crystal; space group; system; method; result; experiment
Mg4ClF7; Pm, monoclinic; -; HSE06; calculated Eg (direct) 5.886 eV; -
Cu2MgSiSe2Te2; Fmm2, orthorhombic; -; HSE06; calculated Eg (direct) 1.510 eV; -
ordered Ba0.5Sr0.5Cl2; P4/mmm, tetragonal; -; LDA; calculated Eg (direct) 4.784 eV; -
PbSnSSe; P2_1/m, monoclinic; (010) surface, 4.2 Å film; r2SCAN; calculated Eg (direct) 1.760 eV; -
S; P21/c; -; MS0; calculated Eg (direct) 2.912 eV; -
C4H8I4Sn; P-421c; at 3 GPa; DD-RSH-CAM; calculated Eg (direct) 5.096 eV; -
RbSbO2; C2/c; (001) surface, 9.3 Å film; r²SCAN+D3(BJ)-ATM; calculated Eg (direct) 2.499 eV; -
Sc2InN3; I4/mmm, tetragonal; at 5 GPa; optB88-vdW; calculated Eg (direct) 0.579 eV; -
BeO; P4_2/mnm, tetragonal; -0.5% uniaxial strain along [001]; HSE06; calculated Eg (direct) 9.163 eV; unstrained BeO (bromellite, P63mc): band gap = 10.2 eV
NaBaTiBiO6; F-43m, cubic; +1% biaxial strain in the (001) plane, other dimensions held; TASK; calculated Eg (direct) 1.507 eV; -
BSi2As; I-42d, tetragonal; at 4.5 GPa; HSE06; calculated Eg (direct) 0.548 eV; -
In2GaBNP3; P1, triclinic; +2% biaxial strain in the (010) plane; HSE06; "calculated Eg (direct) 0.760 eV; strain-induced change in total energy 8.634 meV/atom; direction-averaged in-plane stress σip (positive for tension) 3.874 GPa"; -
ilmenite-type ZnGeO3; R-3, rhombohedral; +3% biaxial strain in the (11-20) plane; RS-DDH; calculated Eg (direct) 4.906 eV; -
B5N4Sb; I-4, tetragonal; -; HSE06; calculated Eg (direct) 4.019 eV; -
Li2BaSiO4; I-42m, tetragonal; +2% biaxial strain in the (100) plane; r²SCAN+rVV10; calculated Eg (direct) 5.247 eV; -
Ca2MoSeO8; I-4, tetragonal; +5.4% shear strain between [110] and [001]; DD-RSH-CAM; calculated Eg (direct) 7.265 eV; -
AlCl3; R-3, rhombohedral; at 6 GPa; DD-RSH-CAM; calculated Eg (direct) 8.598 eV; -
AuGaCl4; I-4; -; r²SCANh; calculated Eg (direct) 3.484 eV; -
AlN; F-43m, cubic; +1.5% uniaxial strain along [001]; PBEsol+D3(BJ); calculated Eg (direct) 4.109 eV; AlN (F-43m): smallest direct gap = 5.93 eV (film, spectroscopic ellipsometry)
Li2BeSnSe4; I-4, tetragonal; -; DD-r²SCANH; calculated Eg (direct) 3.290 eV; -
ordered K2Mg0.5Cd0.5Sn; P-6m2, hexagonal; (11-20) surface, 5.2 Å film; HSE12s; calculated Eg (direct) 0.539 eV; -
ordered Mg0.75Cd0.25Te0.25S0.75; R3m, rhombohedral; -0.5% uniaxial strain along [11-20]; HSE06; calculated Eg (direct) 2.585 eV; -
InAlB2N4; Pmm2; -; PBEsol+D3; calculated Eg (direct) 2.245 eV; -
CH3Cl3Sn; Pnma, orthorhombic; -; HSE06+D3(BJ); "calculated Eg (direct) 5.108 eV; orientationally averaged effective hole mass (harmonic average) 1.345 mₑ"; -